| Formula | Symmetry | System | Functional | Remark | Result | measured |
|---|---|---|---|---|---|---|
| InGaTe3 | Cc | - | r2SCAN+rVV10 shifted to the HSE06 gap | - | calculated absorption onset relative to the band gap 0.26 eV; direct absorption onset at α = 10 μm⁻¹ 2.09 eV; direct optical absorption coefficient α at λ = 589 nm 10 per μm; ideal solar cell efficiency for a 0.5 μm thick absorber with direct absorption only 26.2 % | - |
| La5Pt6 | Cmmm | - | r2SCAN | - | intensity reflection coefficient at 450 nm 49 %; intensity reflection coefficient at 550 nm 46 %; intensity reflection coefficient at 633 nm 45 %; intensity reflection coefficient at 650 nm 45 % | - |
| tellurium(IV) oxide | Fdd2 | -1% uniaxial strain along [010] | PBEsol | doubtful: it relaxed to a cell whose proportions differ from the given one's by over 8% | cell volume per atom 15 Å³/atom | unstrained TeO2 (P41212): volume 14.66 Å³/atom (diffraction) |
| Fe5Pt6Zn | C2/m | - | r2SCAN | - | average Bader volume per Fe atom 10.0 Å³; average Bader volume per Pt atom 17.9 Å³; average Bader volume per Zn atom 10.1 Å³ | - |